{"formula": "NiWO4 (nickel tungstate)", "sg": "P21/c", "xc": "r2SCAN+U", "Neel temperature [K]": 29, "mean field temperature [K]": 38, "Curie Weiss temperature [K]": 3.9, "magnon bandwidth [meV]": 15, "fastest magnon speed [km/s]": 3.4, "slowest magnon speed [km/s]": 2.8, "measured": "NiWO4 (P2/c): Curie-Weiss temperature -85 K (along b, by magnetic susceptibility, on a single crystal); NiWO4 (wolframite, P2/c): Néel temperature 67 K"}
{"formula": "Ca3Nd2UN6", "sg": "C2/m", "xc": "DFT (r2SCAN)", "nearest neighbours (U–N) [Å]": 2.22, "nearest neighbours (Ca–N) [Å]": 2.50, "nearest neighbours (Nd–N) [Å]": 2.51}
{"formula": "C15H16O2S", "sg": "P-1", "xc": "hybrid DFT (HSE06)", "calculated band gap [eV]": 2.85}
{"formula": "CsZnTiCl6", "sg": "C2", "xc": "r2SCAN+U+rVV10", "energy above hull [meV/atom]": 50, "density [g/cm³]": 2.82}
{"formula": "TlUV2O8", "sg": "P-3m1", "xc": "r2SCAN+U", "energy above hull [meV/atom]": 0.0, "density [g/cm³]": 5.01}
{"formula": "Si3As4", "sg": "P-43m", "xc": "DFT (r2SCAN)", "remark": "without LO-TO splitting", "highest zone-center phonon frequency [cm⁻¹]": 432}
{"formula": "SrMg30NiO32", "sg": "P4/mmm", "xc": "r2SCAN+U", "hole mass (in the ab plane) [m_e]": 8.2}
{"formula": "FeP4O11 (iron(II) ultraphosphate)", "sg": "P-1", "xc": "r2SCAN+U", "remark": "without LO-TO splitting", "highest zone-center phonon frequency [cm⁻¹]": 1378}
{"formula": "Li3NbS2Se2", "sg": "Cmm2", "xc": "DFT-PBEsol", "formation energy [eV per atom]": -1.05}
{"formula": "Ag3PS4 (silver thiophosphate)", "sg": "Pmn21", "case": "interstitial silver (Ag_i), growth conditions giving the lowest defect formation energy", "xc": "r2SCAN with HSE06 band edges", "formation energy with Fermi level at valence band top (charge +1) [eV]": -0.19, "formation energy with Fermi level at valence band top (charge 0) [eV]": 1.68, "formation energy with Fermi level at valence band top (charge -1) [eV]": 3.01}
{"formula": "In4GaPAs4 (010)", "sg": "Cm", "case": "6.3 Å slab", "xc": "DFT-PBEsol", "calculated smallest direct gap [eV]": 0.679}
{"formula": "Sr2ScSbO6", "sg": "P21/c", "xc": "DFT (r2SCAN)", "rms displacement at 298 K (Sb, a) [Å]": 0.050, "rms displacement at 298 K (Sb, b) [Å]": 0.050, "rms displacement at 298 K (Sb, c) [Å]": 0.049, "rms displacement at 298 K (O, a) [Å]": 0.085, "rms displacement at 298 K (O, b) [Å]": 0.091, "rms displacement at 298 K (O, c) [Å]": 0.087}